r2SCAN+U predicts that Ba2Ge2VO7Cl [P4bm] has a formation energy of -2.52 eV per atom. DFT-r2SCAN predicts that Ra2Mg [I4/mmm] has a formation energy of 0.02 eV per atom. As measured, SnO (P4/nmm) has a formation enthalpy of -280.7 kJ/mol (298 K). DFT-HSE06 gives stannous oxide [P213] a formation energy of -1.11 eV per atom. DFT-PBE predicts that Nd2Rh3Ge5 [Ibam] has a formation energy of -0.81 eV per atom. PET-MAD-S 1.6 (machine-learned potential) gives Ge2Si [C2/c] a formation energy of 0.00 eV per atom. DFT-r2SCAN gives defect chalcopyrite mercury gallium selenide a formation energy of -0.61 eV per atom. r2SCAN+D4 predicts that Nb2NSe2 [P-3m1] has a formation energy of -1.08 eV per atom. r2SCAN+rVV10 predicts that LiIn3Bi [I4mm] has a formation energy of -0.12 eV per atom. Measurements on Ir2S3 (Pbcn) find a formation enthalpy of -234 kJ/mol, or -0.485 eV/atom. DFT-r2SCAN predicts that iridium sesquisulfide [R-3c] has a formation energy of -0.51 eV per atom. r2SCAN+rVV10 gives NaCu2Se2 [P42/m] a formation energy of -0.51 eV per atom. r2SCAN+U predicts that La4CoO8 [Cmmm] has a formation energy of -3.11 eV per atom. r2SCAN+rVV10 gives NaLiAgBi [Pbam] a formation energy of -0.19 eV per atom. r2SCAN+rVV10 predicts that Zn5Sb2Br4 [I-4] has a formation energy of -0.54 eV per atom. Measurements on CeSiO4 (I41/amd) find a formation enthalpy of -1972 kJ/mol (powder, 298 K, oxide melt solution calorimetry). DFT-r2SCAN gives zircon-type cerium(IV) silicate a formation energy of -3.35 eV per atom. r2SCAN+U gives Ra2FePdO6 [P2/c] a formation energy of -1.88 eV per atom. r2SCAN+rVV10 gives PbBrCl3 [P-1] a formation energy of -0.90 eV per atom. Measurements on WS2 (P63/mmc) find a formation enthalpy of -62 kcal/mol, or -0.896 eV/atom (298 K). r2SCAN+D4 gives tungstenite (tungsten disulphide) [P63/mmc] a formation energy of -0.92 eV per atom. r2SCAN+rVV10 gives RbMn2HTe2 [P4/mmm] a formation energy of -0.66 eV per atom. r2SCAN+rVV10 gives PdCl3 [Immm] a formation energy of -0.62 eV per atom. SevenNet-0 (machine-learned potential) predicts that hexagonal molybdenum phosphide has a formation energy of -0.64 eV per atom. DFT-r2SCAN predicts that BiSbS2Cl2 [Pmc21] has a formation energy of -0.68 eV per atom. r2SCAN+rVV10 gives BiPd2AuO6 [Cmmm] a formation energy of -0.66 eV per atom. r2SCAN+rVV10 predicts that LiBeN [P21/c] has a formation energy of -0.98 eV per atom. PET-OMat-S (machine-learned potential) predicts that SnSi3Ge4 [P-43m] has a formation energy of 0.07 eV per atom.